BaCa6O(PO4)4 in R-3m, (11-20) surface, ending in 2 Ca over 4 O, from the bulk band edges
functional: HSE06
E_vac − E_VBM: 5.0 eV

C6H12Li2O12S2 in P-1, conduction electrons
functional: r²SCAN with spin–orbit coupling
remark: The electrons are so heavy that they may hop rather than move in bands, which the calculation assumes
maximum PF/τ at 300 K: 3.7 ×10¹⁰ W/(m K² s)
maximum PF/τ at 600 K: 2.5 ×10¹⁰ W/(m K² s)
maximum PF/τ at 900 K: 1.8 ×10¹⁰ W/(m K² s)

wolframite-type MnMoO4 in P2/c, at 600 K
functional: r²SCAN+U
κ_lat (a axis): 2.5 W/m·K
phonon thermal conductivity along b: 1.6 W/m·K
lattice thermal conductivity κ_l in the c direction: 3.8 W/m·K

BaMn3Ge2 in P63/mmc
functional: r2SCAN
net magnetization: 0.6 μB/atom

SrCoO3 in P63/mmc
functional: HSE06
max abs(m) in Co atomic spheres: 0.97 Bohr magnetons
measured: SrCoO3 (cubic perovskite, Pm-3m): ordered moment 2.1 μB (polycrystal, for Co, electrochemical synthesis)

SrNbNO2 in P4mm, Si substituting for N, 1 in 8
functional: HSE06
calculated largest eigenvalue gap in the neighborhood of the Fermi level: 1.040 eV
calculated energy gap between occupied and unoccupied states: 0.000 eV
measured: undoped SrNbNO2 (perovskite, I4/mcm): band gap 1.8 eV (powder, UV-vis diffuse reflectance spectroscopy)

ZrGe in Cmcm
functional: PET-OMat-S (machine-learned potential)
wavenumber of the lowest-lying optical phonon at the Brillouin zone centre (negative if imaginary): 103.8 1/cm

Sc5In2N7 in C2/m, C2/m order with 38% unlike pairs
functional: WC
remark: doubtful: it includes the strain energy of another functional's geometry
formation energy from the elements: -1.4 eV/atom

V5Fe3 in P4/mmm
functional: r2SCAN
spontaneous magnetization: 0.10 T
electron spin polarisation at ε_F: 2 %

Ag2HgSnTe2S2 in Fmm2
functional: r²SCAN with spin–orbit coupling
remark: The undoped crystal's own electrons and holes change the coefficient by 10 μV/K or more up to 10¹⁹ per cm³ at 300 K, up to 10²⁰ at 600 K and up to 10²⁰ at 900 K, and the second set's often at heavier doping and lower temperature too. Those values, of which some even have their sign reversed, hang on the overlap, and on giving electrons and holes the same relaxation time. r2SCAN can close a real gap. HSE06 gives these bands a gap of 0.29 eV
intrinsic electrical conductivity divided by the relaxation time at 300 K: 1.0 ×10¹⁸ per Ω m s
intrinsic electrical conductivity divided by the relaxation time at 600 K: 2.9 ×10¹⁸ per Ω m s
intrinsic electrical conductivity divided by the relaxation time at 900 K: 5.8 ×10¹⁸ per Ω m s

K3TiTa2O9 in P-3m1
functional: r²SCAN+D3(BJ)
DOS within ~0.4 eV of E_F: 0.370 states/eV per atom

CoPt2Al4 in R-3m, (0001) surface, 20.3 Å film
functional: LDA
remark: doubtful
work function Φ: 4.4 eV

CrPO4 in P-1
functional: r²SCAN+U
net magnetization: 0.0 μB/atom

Cu3MgFe2O8 in R-3m
functional: r²SCAN+U
spontaneous magnetization: 0.41 T
electron spin polarisation at ε_F: 100 %

LaMo3(BO3)4 in R32
functional: r²SCAN+U
shortest B–O bond length: 1.37 Å
shortest Mo–O bond length: 2.10 Å
shortest La–O bond length: 2.47 Å

BaIn2Al in Cmcm
functional: r2SCAN
V_zz at the Ba nucleus: 4.74 ×10²¹ V/m²
Ba-site field-gradient asymmetry parameter: 0.12
Ba quadrupolar coupling magnitude: 27.1 MHz
highest Ba NQR frequency: 13.6 MHz
V_zz at the In nucleus: 5.79 ×10²¹ V/m²
In-site field-gradient asymmetry parameter: 0.01

Cs2NbBr2I4 in C2/m, (110) surface, 6.8 Å film
functional: PBEsol+DMFT
largest persistent d-electron local moment in the paramagnet: 0.990 Bohr magnetons
largest unscreened (instantaneous) d-shell local moment: 1.718 Bohr magnetons

Sr3Au2Al7 in R-3m
functional: r2SCAN
imaginary part of the interband dielectric function at 0.5 eV: 81
imaginary part of the interband dielectric function at 0.75 eV: 50
imaginary part of the interband dielectric function at 1 eV: 37
imaginary part of the interband dielectric function at 1.25 eV: 28
imaginary part of the interband dielectric function at 1.5 eV: 23
imaginary part of the interband dielectric function at 2 eV: 18

Pt6TlSn in P4/mmm, 119Sn Mössbauer spectroscopy
functional: r2SCAN
δ_IS (Sn, rel. to CaSnO3 or SnO2): 1.40 mm/s
Mössbauer quadrupole splitting of tin: 0.14 mm/s
V_zz at the Sn nucleus: -1.65 ×10²¹ V/m²
Sn-site field-gradient asymmetry parameter: 0.00

WFe4Al5 in P4/mmm
functional: r2SCAN
elastic stiffness constant C11: 377 GPa
elastic stiffness constant C12: 7.1 GPa
elastic stiffness constant C13: 94.9 GPa
elastic stiffness constant C33: 221 GPa
elastic stiffness constant C44: 99.9 GPa
elastic stiffness constant C66: 16.4 GPa

Ni6ZnAl8 in R-3
functional: HISS
remark: doubtful
DOS within ~0.4 eV of E_F: 0.250 states/eV per atom

Rb2CuCl4 in Cmce
functional: r2SCAN
net magnetization: 0.1 μB/atom

LiZr2N3 in Cmcm, (110) surface
functional: r2SCAN
surface energy per unit area: 1.2 J m-2

La3Ag3Bi4 in I-43d
functional: r²SCAN+rVV10
DOS effective mass m_d* of the conduction band: 0.53 m_0
N_C (300 K): 9.6e+18 cm^-3
energy of the next conduction band above the lowest one: 0.00 eV
m_h*: 0.99 m_0
hole DOS effective mass: 5.1 m_0
effective DOS N_v (T = 300 K): 2.9e+20 cm^-3